Calculated properties

| crystal | symmetry | system | method | result | experiment |
|---|---|---|---|---|---|
| TaNiSi | No. 62 | - | r2SCAN, quasi-harmonic to first order, at constant pressure, with the electrons' part, if any | heat capacity at constant pressure at 300 K by r2SCAN 67.8 J/(mol K) | - |
| NbP | No. 109 | under 3 GPa | PET-OMAD-S (machine-learned potential) | lowest optical phonon at the zone centre (negative if imaginary) 174.0 cm⁻¹; mean linear thermal expansion coefficient at 300 K 6.612 10⁻⁶/K; mean Grüneisen parameter at 300 K 1.601; heat capacity at constant pressure at 300 K 43.34 J/(mol K); entropy at 298.15 K 44.18 J/(mol K) | - |
| Ti4CN3 | Pm-3m | - | DFT (PBEsol) | mean linear thermal expansion coefficient at 300 K 6.304 10⁻⁶/K; mean Grüneisen parameter at 300 K 1.762; heat capacity at constant pressure at 300 K 145.04 J/(mol K); entropy at 298.15 K 109.12 J/(mol K) | - |
| Th2Mo2C3 | No. 12 | - | PET-OMat, quasi-harmonic to first order, at constant pressure, on a structure that the potential relaxed and DFT didn't | heat capacity at constant pressure at 300 K by a learned potential 142.8 J/(mol K) | - |
| Cs4Sb2S5 | No. 5 | - | a learned potential, quasi-harmonic to first order, at constant pressure, on a structure that the potential relaxed and DFT didn't | heat capacity at constant pressure at 300 K by a learned potential 268 J/(mol K) | - |
| Cu3Ge4As7 | R3 | - | a learned potential, quasi-harmonic to first order, at constant pressure, on a structure that the potential relaxed and DFT didn't | heat capacity at constant pressure at 300 K by a learned potential 329 J/(mol K) | - |
| half-Heusler MgAgSb | - | - | PET-OMAD-S (machine-learned potential) | lowest optical phonon at the zone centre (negative if imaginary) 132.2 cm⁻¹; mean linear thermal expansion coefficient at 300 K 20.02 10⁻⁶/K; mean Grüneisen parameter at 300 K 2.101; heat capacity at constant pressure at 300 K 74.85 J/(mol K); entropy at 298.15 K 122.73 J/(mol K) | linear thermal expansion coefficient 21 10⁻⁶/K (300 to 693 K, high-temperature powder X-ray diffraction) |
| CoPS | No. 29 | - | PBEsol, quasi-harmonic to first order, at constant pressure, with the electrons' part, if any | heat capacity at constant pressure at 300 K by PBEsol 61.2 J/(mol K) | - |
| Sr | Fm-3m | - | DFT (PBEsol) | mean linear thermal expansion coefficient at 300 K 20.92 10⁻⁶/K; mean Grüneisen parameter at 300 K 0.953; heat capacity at constant pressure at 300 K 26.02 J/(mol K); entropy at 298.15 K 54.10 J/(mol K) | linear thermal expansion coefficient 22.5 10⁻⁶/K (298 K, CRC Handbook value), Grüneisen parameter 1, heat capacity 26.4 J/(mol K) (α, 300 K), standard entropy 55 J/(mol K) (298 K) |
| CaI2 | No. 58 | - | PET-OMAD-S (machine-learned potential) | lowest optical phonon at the zone centre (negative if imaginary) 29.69 cm⁻¹; mean linear thermal expansion coefficient at 300 K 21.21 10⁻⁶/K; mean Grüneisen parameter at 300 K 1.098; heat capacity at constant pressure at 300 K 74.73 J/(mol K); entropy at 298.15 K 155.40 J/(mol K) | CaI2 (P-3m1): heat capacity 18.4 cal/(mol K) (298.15 K), standard entropy 143 J/(mol K) (298 K) |
| TaAs | No. 109 | - | PET-OMAD-S (machine-learned potential) | lowest optical phonon at the zone centre (negative if imaginary) 120.8 cm⁻¹; mean linear thermal expansion coefficient at 300 K 6.690 10⁻⁶/K; mean Grüneisen parameter at 300 K 1.573; heat capacity at constant pressure at 300 K 46.86 J/(mol K); entropy at 298.15 K 61.64 J/(mol K) | - |
| 2H-AlP | - | - | DFT (PBEsol) | lowest optical phonon at the zone centre (negative if imaginary) 99.12 cm⁻¹; mean linear thermal expansion coefficient at 300 K 2.604 10⁻⁶/K; thermal expansion coefficient across the c axis at 300 K 2.715 10⁻⁶/K; thermal expansion coefficient along the c axis at 300 K 2.380 10⁻⁶/K; mean Grüneisen parameter at 300 K 0.405; heat capacity at constant pressure at 300 K 41.36 J/(mol K) | AlP (F-43m): linear thermal expansion coefficient 4.5 10⁻⁶/K (300 K), heat capacity 42.14 J/(mol K) (300 K, handbook value) |
| Sn3Si5 | No. 215 | - | PET-OMAD-S (machine-learned potential) | mean linear thermal expansion coefficient at 300 K 3.852 10⁻⁶/K; mean Grüneisen parameter at 300 K 0.507; heat capacity at constant pressure at 300 K 176.24 J/(mol K); entropy at 298.15 K 236.40 J/(mol K) | - |
| ScCu2 | No. 139 | - | DFT (PBEsol) | entropy at 298.15 K 101.07 J/(mol K) | - |
| rock salt PbSe | No. 225 | - | DFT (PBEsol) | mean linear thermal expansion coefficient at 300 K 18.22 10⁻⁶/K; mean Grüneisen parameter at 300 K 2.051; heat capacity at constant pressure at 300 K 50.78 J/(mol K); entropy at 298.15 K 100.46 J/(mol K) | linear thermal expansion coefficient 19.5 10⁻⁶/K (rock-salt, 300 K), Grüneisen parameter 2 (powder, 298 K, thermodynamic), heat capacity 50.3 J/(mol K) (NaCl type, 300 K), standard entropy 102.5 J/(mol K) (clausthalite, 298.15 K) |
| Zr5Ti9S28 | No. 10 | - | r2SCAN+rVV10, harmonic | ratio of the lowest phonon gap's upper edge to its lower (1 if there is no gap) by r2SCAN 1; zero-point energy by r2SCAN 42.3 meV per atom; vibrational entropy at 298 K by r2SCAN 1138 J/(mol K) | - |